monoclinic MnAlTe<sub>4</sub> in #10
functional: DFT-HSE06
theoretical bandgap: 0.0 eV

orthorhombic CaBiO<sub>3</sub> in #62
functional: DFT-HSE06
theoretical bandgap: 0.0 eV

CsLiSeCl6 in P312
functional: DFT-HSE06
theoretical bandgap: 3.9 eV

monazite-type CePO<sub>4</sub>
functional: revPBE
theoretical bandgap: 0.3 eV

trigonal InGa<sub>4</sub>BAs<sub>6</sub> in #156, on the lattice of InGa4BP6
functional: DFT-HSE06
theoretical bandgap: 0.3 eV

rhombohedral ZnAl<sub>4</sub>Sb<sub>4</sub>S in #160
functional: HISS
theoretical bandgap: 1.4 eV

trigonal BiPdSbO<sub>6</sub> in #149
functional: DFT-HSE06
theoretical bandgap: 1.9 eV

tetragonal MgYScPd<sub>2</sub> in #119
functional: HISS
theoretical bandgap: 0.0 eV

orthorhombic Ba<sub>4</sub>AuSi<sub>3</sub> in #25
functional: DFT-r2SCAN
theoretical bandgap: 0.0 eV

orthorhombic UTa<sub>3</sub>O<sub>10</sub> in #70
functional: DFT-HSE06
theoretical bandgap: 3.3 eV

GaSb in P42/mnm, (001) surface, 4.3 Å film
functional: vdW-DF2
theoretical bandgap: 1.1 eV
measured: bulk GaSb (zinc blende, F-43m): band gap = 0.72 eV (300 K, optical absorption)

orthorhombic MoFe<sub>3</sub>Pt<sub>4</sub> in #51
functional: DFT-HSE06
theoretical bandgap: 0.0 eV